At the r2SCAN level, Pt<sub>5</sub>B<sub>2</sub> (C2/m) shows a volume of 13.2 Å³/atom.
According to r2SCAN+rVV10 with HSE06 band edges, 1L-BiOBr/1L-MoTe<sub>2</sub> has an electron barrier from the lower sheet into the upper of -1.12 eV.
According to HSE06, Mg<sub>6</sub>CoVO<sub>8</sub> (P4/mmm) has a sizes of the largest moments within atomic spheres (Co) of 2.59 μB and a sizes of the largest moments within atomic spheres (V) of 2.19 μB.
According to r2SCAN+rVV10, NbSe<sub>2</sub>Br<sub>2</sub> (C2/m) (at 300 kelvin) has a lattice thermal conductivity within one 100 nm grain (a) of 2.6 W/(m K), a lattice thermal conductivity within one 100 nm grain (b) of 3.8 W/(m K) and a lattice thermal conductivity within one 100 nm grain (c) of 0.75 W/(m K).
According to r2SCAN+U+rVV10, TlMgMnCl<sub>6</sub> (P-3) has a field gradient Vzz (Mg) of 0.42 ×10²¹ V/m², a field gradient's asymmetry (Mg) of 0.00, a quadrupole coupling size (Mg) of 2.03 MHz, a highest NQR line (Mg) of 0.610 MHz, a field gradient Vzz (Mn) of 1.66 ×10²¹ V/m² and a field gradient's asymmetry (Mn) of 0.00.
According to r2SCAN, TiRh2Zn (P4/mmm) has a resistivity times mean free path along worst axis of 50.0 ×10⁻¹⁶ Ω m².
At the PBEsol level, Sc<sub>6</sub>PAs<sub>5</sub> (C2/m) shows a formation energy of -1.43 eV/atom.
According to r2SCAN+rVV10, AlSb<sub>2</sub>S<sub>4</sub>Cl (C2/m) has a mean Bader charge (Al) of 2.37 e, a mean Bader charge (Sb) of 1.30 e, a mean Bader charge (S) of -1.03 e and a mean Bader charge (Cl) of -0.84 e.
At the r2SCAN level, MnScSe<sub>3</sub> (C2/m) shows a magnetic moment of 0.00 μB/atom.
According to r2SCAN, Rb<sub>2</sub>LiAsO<sub>4</sub> (Cmc2<sub>1</sub>) has a mean phonon frequency (Rb) of 81 cm-1, a mean phonon frequency (Li) of 439 cm-1, a mean phonon frequency (As) of 321 cm-1 and a mean phonon frequency (O) of 413 cm-1.
At the r2SCAN+rVV10 level, monoclinic Tl3Ce2PrS6 (C2/m) (remark: 4f levels left out) shows a computed least direct gap of 0.83 eV.
At the r2SCAN level, Cs<sub>4</sub>BaV<sub>6</sub>O<sub>18</sub> (R3c) shows an electron density of states mass of 7.7 m_e, an effective density of conduction states at 300 K of 5.4e+20 per cm³, a distance to the next conduction band of 0.00 eV, a hole density of states mass of 28 m_e, an effective density of valence states at 300 K of 3.7e+21 per cm³ and a distance to the next valence band of 0.00 eV.
At the r2SCAN level, Sc<sub>3</sub>Ru<sub>3</sub>Sn<sub>2</sub>Si (P-62m) shows a field gradient Vzz (Sc) of 0.86 ×10²¹ V/m², a field gradient's asymmetry (Sc) of 0.22, a quadrupole coupling size (Sc) of 4.55 MHz, a highest NQR line (Sc) of 0.971 MHz, a field gradient Vzz (Ru) of 5.30 ×10²¹ V/m² and a field gradient's asymmetry (Ru) of 0.17.
At the r2SCAN level, AcNiZn<sub>2</sub> (Cmcm) shows an interband ε2 (3 eV) of 13 and an interband ε2 (5 eV) of 5.7.
At the r2SCAN level, ordered Sn<sub>0.5</sub>Ge<sub>0.5</sub>Pb<sub>2</sub> (Cm) shows a mean distance from the Pb site to its 4 nearest neighbours of 2.946 Å.
According to r2SCAN+rVV10, Au<sub>3</sub>(AsF<sub>6</sub>)<sub>2</sub>F<sub>6</sub> (P2<sub>1</sub>/c) has an energy above hull of 0.0 meV/atom, a cohesive energy of 3.18 eV/atom, a density of 5.84 g/cm³ and a formation energy with spin-orbit coupling of -1.737 eV/atom.
According to r2SCAN+rVV10, C<sub>3</sub>H<sub>14</sub>Cl<sub>5</sub>N (Cc) has a bulk modulus of 9 GPa.
At the r2SCAN+rVV10 level, Ba<sub>2</sub>HOAt (C2/m) shows an energy above hull of 0.0 meV/atom, a density of 5.76 g/cm³ and a formation energy with spin-orbit coupling of -1.902 eV/atom.
According to HSE06, Li<sub>Mg</sub> in spinel Er<sub>2</sub>MgSe<sub>4</sub> (remark: further charges may be stable; 4f levels left out) has a transition level above valence band (0/-1) of 0.09 eV and a transition level below conduction band (0/-1) of 2.10 eV.
At the DD-RSH-CAM with spin-orbit coupling level, Cd<sub>2</sub>ZnSe<sub>2</sub>S (Cmc2<sub>1</sub>) shows a computed excess of the least direct gap over the band gap by DD-RSH-CAM of 0.00 eV.
At the r2SCAN level, Li5ReO6 (C2/m) shows a bulk modulus of 94 GPa.
At the r2SCAN+SOC level, free carriers (electrons) in YAgSi (P-62m) (remark: The undoped crystal's own electrons and holes change the coefficient by 10 μV/K or more up to 10²⁰ per cm³ at 300 K, up to 10²¹ at 600 K and up to 10²¹ at 900 K, and the second set's often at heavier doping and lower temperature too. Those values hang on the overlap, and on giving electrons and holes the same relaxation time. r2SCAN can close a real gap. HSE06 gives these bands no gap) shows a highest power factor over relaxation time (300 K) of 2.2 ×10¹⁰ W/(m K² s), a highest power factor over relaxation time (600 K) of 5.4 ×10¹⁰ W/(m K² s) and a highest power factor over relaxation time (900 K) of 8.2 ×10¹⁰ W/(m K² s).
According to PBEsol, Al8P5As3 (Amm2) (Amm2 order with 54% unlike pairs) has a formation energy of -0.52 eV/atom.
At the HSE06 level, Rb3ScNp2Te6 (C2/m) shows a computed band gap of 1.34 eV.
At the r2SCAN shifted to the HSE06 gap level, Cu<sub>3</sub>VSe<sub>2</sub>S<sub>2</sub> (Cmm2) shows a refractive index at long wavelengths of 2.76, an electronic permittivity of 7.62, a refractive index at 589 nm of 3.28, a birefringence at long wavelengths of 0.061, a birefringence at 589 nm of 0.101 and an onset of direct absorption at 1 per μm of 2.35 eV.
At the r2SCAN+U shifted to the HSE06 gap level, LiTi2O4 (C2/m) shows a refractive index at long wavelengths of 2.60, an electronic permittivity of 6.75, a refractive index at 589 nm of 1.90, a birefringence at long wavelengths of 0.553, a birefringence at 589 nm of 0.566 and an onset of direct absorption at 1 per μm of 1.51 eV.
At the SevenNet-l3i5 (machine-learned potential) level, AgZnAsSe4 (I-4) shows a lowest optical phonon at the zone centre (negative if imaginary) of 39.00 cm⁻¹.
According to r2SCAN, a (10-17)-oriented Ta<sub>2</sub>Cr<sub>2</sub>C<sub>3</sub> surface (R-3m) has a work function of 3.90 eV.
According to r2SCAN+rVV10 with HSE06 band edges, a film of hexagonal TaS<sub>2</sub> (0001) on cubic C (111) (remark: this method failed a lab check: a barrier's change between two metals on one substrate) has an electron barrier of 3.32 eV and a hole barrier of 1.98 eV.
At the r2SCAN+rVV10 level, rutile TiO<sub>2</sub> shows an isotropic shear modulus of 119 GPa, an isotropic Young's modulus of 305 GPa, an isotropic Poisson's ratio of 0.288, an elastic constant C11 of 294 GPa, an elastic constant C12 of 209 GPa and an elastic constant C13 of 169 GPa. In experiments on TiO2 (P42/mnm), the shear modulus is 111.6 GPa (Hill average of measured elastic constants), the Young's modulus is 282 GPa (rutile, polycrystal, 298 K), the Poisson's ratio is 0.28 (rutile), the C11 is 268 GPa (single crystal, 300 K), the C12 is 176 GPa (rutile, single crystal, 293 K) and the C13 is 149 GPa (rutile, single crystal, 293 K).
At the r2SCAN level, BaSrH<sub>2</sub>F<sub>6</sub> (C2/c) shows an electron density of states mass of 0.51 m_e, an effective density of conduction states at 300 K of 9.3e+18 per cm³, a distance to the next conduction band of 0.91 eV, a hole mass of 12 m_e, a hole density of states mass of 11 m_e and an effective density of valence states at 300 K of 8.7e+20 per cm³.
At the a learned potential, harmonic, on a structure that the potential relaxed and DFT didn't level, BiTa<sub>63</sub>N<sub>64</sub> (Fm-3m) shows a lowest optical phonon at Γ (negative if imaginary) by a learned potential of -162 cm⁻¹, a highest phonon at Γ without the LO shift by a learned potential of 653 cm⁻¹, a most imaginary phonon (negative, or 0 if there is none) by a learned potential of -162 cm⁻¹ and a top of the phonon spectrum by a learned potential of 653 cm⁻¹.